NiPtTe4 (P2/m) was studied in HSE06, where its calculated electronic band gap equals 0.0 eV.

the strontium cobalt oxide Sr18Co12O35 (No. 1) was studied in HSE06, where its calculated electronic band gap equals 2.4 eV.

CrB-type NiB (shear strain of +1.5% between the [010] and [100] directions) was studied in HSE06, where its calculated electronic band gap equals 0.0 eV. Experimentally, unstrained NiB (Cmcm) has a band gap of 0 eV (metallic, no gap).

Mo2CGe (No. 160) was studied in LDA, where its calculated electronic band gap equals 0.0 eV.

Within r2SCAN, the calcium palladium germanide CaPd2Ge2 (No. 139) is found to have a calculated electronic band gap of 0.0 eV. Experimentally, it has a band gap of 0 eV (a metal, no gap).

Within r2SCAN0, the calcium zinc phosphide CaZn2P2 (No. 164) (with r2SCAN cell and atomic positions) is found to have a calculated electronic band gap of 2.4 eV.

PtGeSi (No. 14) was studied in r2SCAN, where its calculated electronic band gap equals 0.0 eV.

Within GW (G₀W₀@r2SCAN), chalcopyrite CdSiP2 (start: r²SCAN) is found to have a calculated electronic band gap of 2.1 eV. Experiment gives it a band gap of 2.2 eV (chalcopyrite, 298 K).

Within PBEsol, Ni2Au2Sn3 (Amm2) is found to have a calculated electronic band gap of 0.0 eV.

Within HSE06, ferroelectric NbLiO3 is found to have a calculated electronic band gap of 5.0 eV. Experimentally, NbLiO3 (R3c) has a band gap of 4.0 eV (approximate).

Within vdW-DF-C09, the potassium yttrium niobium oxide KYNb2O6 (No. 121) is found to have a calculated electronic band gap of 0.0 eV.

Zr3Nb3Ir2 (Pmm2) was studied in HISS, where its calculated electronic band gap equals 0.0 eV.